At the r²SCAN level, ZnAlPSe (R3m, no. 160) shows a largest electro-optic tensor element r$_{ij}$ of 1.85 pm/V, a largest EO figure of merit n³r of 32.9 pm/V and a highest n³r normalized by the relative permittivity in the field direction of 3.49 pm/V.
At the r2SCAN+rVV10 level, a film of Pt$_3$Te$_4$(0001) on MgB$_7$(001) shows a shortest interatomic distance across the interface of 2.24 Å and an interfacial dipole energy of 1.01 eV.
According to r2SCAN+SOC, MoZrTa$_2$Si$_2$ (Fmm2, no. 42) has a density of states N(E) averaged over approximately E$_F$ ± 0.2 eV of 0.567 states/eV per atom.
According to r2SCAN with spin–orbit coupling, holes in LiP$_5$ (Pna2$_1$, no. 33) has a thermoelectric power (TEP) at 600 K with doping of 1e+18 per cubic centimetre of 651 uV/K, a thermoelectric power (TEP) at 600 K with doping of 1e+19 per cubic centimetre of 453 uV/K, a thermoelectric power (TEP) at 600 K with doping of 1e+20 per cubic centimetre of 259 uV/K and a thermoelectric power (TEP) at 600 K with doping of 1e+21 per cubic centimetre of 96 uV/K.
According to HSE06, antisite indium on the antimony sublattice (In$_\text{Sb}$) in Mg$_2$InSbN$_4$ (Pmn2$_1$, no. 31) has an ε(+/−) − E$_v$ of 1.02 eV, an E$_c$ − ε(+/−) of 1.22 eV, an ε(−/2−) − E$_v$ of 1.47 eV and an E$_c$ − ε(−/2−) of 0.77 eV.
At the r²SCAN level, Ba$_3$SrCa$_4$Sn$_4$ (Pm, no. 6) shows a mean atomic volume of 37.4 Å³ per atom.
According to r2SCAN+U, spinel cobalt(II) chromite (Fd$\bar{3}$m, no. 227) has an α$_V$/3 (r2SCAN+U, full QHA, 300 K) of 5.1 ppm/K and a proportion of the positive part of the thermal expansion coefficient α at 300 K cancelled by phonons with Grüneisen parameter γ < 0, from r2SCAN with a Hubbard U correction of 5 %. Experimentally, it has a linear thermal expansion coefficient of 7.4 10⁻⁶/K (298 to 1173 K, Setsys thermal analyser).
According to r2SCAN+U+rVV10, RbHgFe2I8 (P1) has a Rb 4p electron count per atom (filled states) of 6.0, a Rb 4p-band center vs. VBM (occupied states) of -10.02 eV, a Hg 5d electron count per atom (filled states) of 10, a Hg 5d-band center vs. VBM (occupied states) of -6.41 eV, a Fe 3d electron count per atom (filled states) of 6.2 and a Fe 3d-band center vs. VBM (occupied states) of -4.66 eV.
At the r2SCAN shifted to the HSE06 gap with spin–orbit coupling level, CsBiHgTe3 (Cmcm) shows a theoretical E$_{onset}$ − E$_g$ of 0.37 eV, a lowest photon energy with direct absorption coefficient α$_{dir}$ ≥ 10 μm⁻¹ of 1.31 eV, a linear absorption coefficient (direct transitions, 589 nm) of 35 per μm and a theoretical maximum power conversion efficiency of a 0.5 μm thick solar cell from direct absorption of 13.8 %.
According to r2SCAN shifted to the HSE06 gap, Mg3BN3 (P4/mmm) has a theoretical E$_{onset}$ − E$_g$ of 0.29 eV, a lowest photon energy with direct absorption coefficient α$_{dir}$ ≥ 10 μm⁻¹ of 4.44 eV, a linear absorption coefficient (direct transitions, 589 nm) of 1.2 per μm and a theoretical maximum power conversion efficiency of a 0.5 μm thick solar cell from direct absorption of 20.8 %.
According to MACE-MPA-0 (machine-learned potential), In4NAs3 (Amm2) (-1.5% biaxial strain in the (001) plane) has a softest optical mode frequency at q = 0 (negative if unstable) of 43.39 cm-1.
At the r²SCAN level, Ag4Zn5 (I4/mmm) shows a modulus of rigidity (G) of 24.6 GPa, a Young modulus of 68.5 GPa, a transverse contraction ratio of 0.39, a D$_{calc}$ of 9.07 g cm⁻³, a modulus of hydrostatic compression of 104 GPa and a universal elastic anisotropy index of 7.4.
At the r2SCAN+U level, clinopyroxene SrMnGe$_2$O$_6$ shows a stiffness coefficient c$_{46}$ of -1.3 GPa.
According to r²SCAN, Ni3Sb4 (C2/m) has a D$_{calc}$ of 8.437 g cm⁻³, a mean nearest-neighbor separation of 2.590 Å, an a-axis lattice constant of 12.31 Å, a lattice constant b of 4.012 Å, a cell parameter along the c axis of 5.476 Å and a ∠(a, c) of the conventional cell of 105.1 deg.
At the HSE06 level, MnTeS$_4$ (P2/m, no. 10) shows a theoretical single-layer band gap of 0.23 eV.
According to r2SCAN+rVV10, Cs$_2$TaI$_6$ (Fm$\bar{3}$m, no. 225) has a shortest Ta–I bond length of 2.80 Å and a shortest Cs–I bond length of 4.06 Å.
According to r²SCAN, the Hf$_2$ZrAl(101) surface (P4/mmm, no. 123) (HfAl-terminated, with HfZr beneath and, on the other side, HfZr-terminated, with HfAl beneath) has a γ$_{avg}$ of 2.11 J/m2 and an azimuthally averaged mean surface stress (tensile > 0) of 2.0 N/m.
At the r²SCAN level, Cu5RuO4 (P-1) shows a magnetic moment per atom of 0.03 Bohr magnetons per atom.
According to r²SCAN, calcium heptafluorotantalate (P2$_1$/m, no. 11) (at 300 K) has a single-grain lattice thermal conductivity κ$_l$ (a axis, 100 nm grain) of 1.1 W/m-K, a lattice contribution to the thermal conductivity along b within one grain of size 100 nm of 1.1 W/m-K and a lattice thermal conductivity along the c axis within a single 100 nm grain of 1.2 W/m-K.
According to r²SCAN, CsCrOsO$_6$ (P312, no. 149) has a Weiss constant θ of -308 K.
According to r²SCAN, Fe$_2$CoB$_2$ (P4/mbm, no. 127) has a D$_{calc}$ of 7.39 g cm⁻³, an E$_{hull}$ (compound itself excluded from the hull) of 25 meV/atom, an E$_{coh}$ of 5.51 eV atom⁻¹ and an electronic density of states at the Fermi level N(E$_F$) of 0.51 per eV per atom.
At the GGA-PBEsol level, NaBaSF (P4/nmm, no. 129) (+2.4% uniaxial strain along [001]) (remark: without LO-TO splitting) shows a maximum zone-center phonon frequency (no LO-TO splitting) of 317 cm-1.
At the r²SCAN level, KCoZrS$_3$ (P2$_1$/m, no. 11) shows an average electron effective mass of 0.73 m₀.
At the r2SCAN shifted to the HSE06 gap level, NaBeCrSe$_3$ (Cmcm, no. 63) shows a theoretical E$_{onset}$ − E$_g$ of 0.10 eV, a lowest photon energy with direct absorption coefficient α$_{dir}$ ≥ 10 μm⁻¹ of 1.83 eV, a linear absorption coefficient (direct transitions, 589 nm) of 14 per μm and a theoretical maximum power conversion efficiency of a 0.5 μm thick solar cell from direct absorption of 26.1 %.
At the r²SCAN level, LaFeSn (P4/nmm, no. 129) shows a bulk modulus of 61 GPa.
According to r2SCAN with HSE06 band edges, chlorine incorporated on the oxygen sublattice (Cl$_\text{O}$) in ScVO$_2$(SeO$_3$)$_2$ (P2$_1$/c, no. 14) (site 4e at 0.42 0.06 0.13) has a zero-phonon line for electron capture in charge state +1 of 2.12 eV, a Franck-Condon shift d$_{FC}$ for capture of an electron by a center of charge +1 of 0.81 eV, an average phonon energy ⟨ħω⟩ for electron trapping at a defect of charge +1 of 72 meV, a Huang–Rhys factor (lower bound) for electron capture in the +1 charge state of 11.3, a classical activation energy for non-radiative electron capture by a centre of charge +1 of 0.53 eV and a peak emission energy E$_{em}$ for electron capture at charge +1 (if radiative) of 1.31 eV.
According to HSE06, MnPo (F$\bar{4}$3m, no. 216) has a theoretical energy gap of 2.18 eV.
According to r2SCAN with spin–orbit coupling, NaCa$_2$GaF$_8$ (Cmmm, no. 65) has a r2SCAN band gap with spin-orbit coupling of 7.18 eV.
According to r²SCAN, InAl$_5$ (P4/mmm, no. 123) has a theoretical energy gap of 0.00 eV.
According to optB86b-vdW, Sn2Pb3SeTe4 (R3m) (remark: doubtful) has an orientationally averaged effective hole mass (harmonic average) of 0.100 m₀.
At the r²SCAN level, Mg2Al3CrS8 (R-3m) shows a magnetic moment per atom of 0.00 Bohr magnetons per atom.
According to r2SCAN+rVV10 and r2SCAN, silver gallium diselenide (P$\bar{4}$m2, no. 115) has an α$_e$ of 0.181, an electron polaron binding energy of 4.8 meV, a polaron mass for electrons of 0.073 m₀, a hole–LO-phonon Fröhlich coupling α$_h$ of 0.498, a hole-polaron binding energy E$_b$ of 13 meV and a polaronic hole mass of 0.71 m₀.